Computed values

compound; space group; system; theory; remark; result; experiment
B6P; R-3m; -1.2% biaxial strain in the (0001) plane; GGA-PBEsol; -; "harmonic mean of the directional hole effective masses 0.740 m_e; energy difference ΔE with respect to the unstrained lattice 4.919 meV per atom; average of the two in-plane principal stresses (tension taken as positive) -6.790 GPa"; -
Ni3O2; R-3m; -; GGA-PBEsol; -; Debye temperature from elastic constants 270.6 K; -
ZrS2 (zirconium disulphide); -; 2D sheet, bilayer, 0° twist, S atop S; MACE-MPA-0+D3(BJ) (machine-learned potential); -; binding energy per unit area between the two layers 0.295 J/m2; -
PdSCl; C2/m, #12; -; r²SCAN+rVV10; -; "ρ_calc 4.55 g cm⁻³; cohesive energy (E_coh) 3.48 eV per atom"; -
LiSrCo4P4; P4/mmm; -; GGA-PBEsol; -; enthalpy of formation -0.82 eV per atom; -
InBN2; P-4m2, #115; (001) biaxial strain, ε = -2%; PBE+D3; -; cell volume per atom 9.8 Å³ per atom; -
VP2; C2/m; (20-1) surface; RPBE; -; adsorption energy of atomic hydrogen at the GGA-RPBE level -0.38 eV; -
Rh-Pt compound RhPt; P4/mmm, #123; -; GGA-PBE; -; "average DOS within approximately ±0.4 eV of the Fermi level 1.673 states/eV per atom; enthalpy of mixing ΔH_mix with respect to pure Fm-3m platinum and Fm-3m rhodium -5.614 meV per atom"; -
wurtzite indium monophosphide; P6_3mc, #186; -; Vashishta (force field); without LO-TO splitting; top zone-centre optical mode 358 cm^-1; InP (zinc blende, F-43m): highest zone-centre phonon 302 cm⁻¹ (confocal micro-Raman)
L10 TiGa; -; -; GGA-PBEsol; -; total magnetic moment per atom 0.00 μB per atom; -
stolzite (lead(II) tungstate); -; -; vdW-DF2; -; cell volume per atom 16.6 Å³ per atom; volume 15.04 Å³/atom (290 K, diffraction)
Li2GeO3 (lithium metagermanate); Cmc2_1, #36; -; r²SCANh; -; "theoretical Eg^dir 5.56 eV; ρ_calc 3.56 g cm⁻³; formation energy ΔEcp relative to the most competing phases 6 meV per atom"; optical gap 6.0 eV, density 3.53 g/cm³ (orthorhombic)